Simulation summary

PbGe3S4 (Pm) | DFT-HSE06 | computed smallest valence-to-conduction band separation at the same k-point 1.82 eV | computed band gap in the presence of spin-orbit coupling 1.05 eV | computed minimum direct band gap with spin-orbit coupling 1.75 eV
Cu2HgSnTeS3 (Cm) | DFT-HSE06 | computed smallest valence-to-conduction band separation at the same k-point 0.63 eV | density 5.89 g/cm³ | E_compound − E_competing phases 50 meV per atom
La2MgZrO6 (P21/c) | DFT-HSE06 | computed smallest valence-to-conduction band separation at the same k-point 5.98 eV | computed band gap in the presence of spin-orbit coupling 5.97 eV | density 6.16 g/cm³ | E_compound − E_competing phases 17 meV per atom
CaGaAlSe4 (I-4) | DFT-HSE06 | computed smallest valence-to-conduction band separation at the same k-point 3.80 eV
CsAgTiF6 (P312) | DFT-HSE06 | computed smallest valence-to-conduction band separation at the same k-point 4.69 eV | computed band gap in the presence of spin-orbit coupling 4.57 eV | computed minimum direct band gap with spin-orbit coupling 4.57 eV
chalcopyrite AgGaS2 | DFT-HSE06 | computed smallest valence-to-conduction band separation at the same k-point 2.23 eV | density 4.61 g/cm³ | E_compound − E_competing phases -91 meV per atom; vs expt.: band gap 2.64 eV (optical absorption edge), density 4.58 g/cm³
urea (CH4ON2) | DFT-HSE06 | computed smallest valence-to-conduction band separation at the same k-point 6.65 eV; vs expt.: optical gap 6.18 eV (optical data)
Ba2MnTiO6 (R-3m) | DFT-HSE06 | computed smallest valence-to-conduction band separation at the same k-point 3.05 eV
Cs4CuGe2O7 (P-1) | DFT-HSE06 | computed smallest valence-to-conduction band separation at the same k-point 3.89 eV
Rb2HfH6 (Ama2) | DFT-HSE06 | computed smallest valence-to-conduction band separation at the same k-point 4.05 eV | computed band gap in the presence of spin-orbit coupling 4.04 eV | computed minimum direct band gap with spin-orbit coupling 4.04 eV
TlPrTe2 (R-3m) | DFT-HSE06 (remark: 4f levels left out) | computed smallest valence-to-conduction band separation at the same k-point 1.81 eV | computed band gap in the presence of spin-orbit coupling 0.84 eV | computed minimum direct band gap with spin-orbit coupling 1.64 eV
GdCo2CmO6 (Pmc21) | DFT-HSE06 | computed smallest valence-to-conduction band separation at the same k-point 2.68 eV | computed band gap in the presence of spin-orbit coupling 2.12 eV
RbCrOsO6 (P312) | DFT-HSE06 | computed smallest valence-to-conduction band separation at the same k-point 1.24 eV | computed band gap in the presence of spin-orbit coupling 1.13 eV
Rb3La3CeS8 (R-3m) | DFT-HSE06 | computed smallest valence-to-conduction band separation at the same k-point 2.67 eV | computed band gap in the presence of spin-orbit coupling 2.53 eV
MgCo4O8 (R3m) | DFT-HSE06 | computed smallest valence-to-conduction band separation at the same k-point 1.92 eV
CaCu2(BO3)2 (I-42m) | r²SCAN+U | computed smallest valence-to-conduction band separation at the same k-point 2.32 eV
Li3CeBi2Se6 (C2/m) | DFT-r2SCAN | computed smallest valence-to-conduction band separation at the same k-point 0.94 eV
Mg2V4O9 (C2/c) | DFT-HSE06 | computed smallest valence-to-conduction band separation at the same k-point 1.79 eV | density 4.42 g/cm³ | E_compound − E_competing phases 74 meV per atom
Cs4MgCl6 (R-3c) | DFT-HSE06 | computed smallest valence-to-conduction band separation at the same k-point 6.06 eV | computed band gap in the presence of spin-orbit coupling 6.02 eV
KPdInCl6 (P312) | r²SCAN+rVV10 | computed smallest valence-to-conduction band separation at the same k-point 1.57 eV
alpha-BaZn2As2 (Pnma) | DFT-HSE06 | computed smallest valence-to-conduction band separation at the same k-point 0.82 eV | density 5.93 g/cm³ | E_compound − E_competing phases -106 meV per atom
AuGeP (C2) | DFT-HSE06 | computed smallest valence-to-conduction band separation at the same k-point 1.15 eV | computed band gap in the presence of spin-orbit coupling 0.59 eV | computed minimum direct band gap with spin-orbit coupling 1.04 eV
NaTl2InF6 (Fm-3m) | DFT-HSE06 | computed smallest valence-to-conduction band separation at the same k-point 5.49 eV | computed band gap in the presence of spin-orbit coupling 5.31 eV | computed minimum direct band gap with spin-orbit coupling 5.31 eV
KYMg2S4 (R-3m) | DFT-HSE06 | computed smallest valence-to-conduction band separation at the same k-point 4.20 eV | density 2.58 g/cm³ | E_compound − E_competing phases 44 meV per atom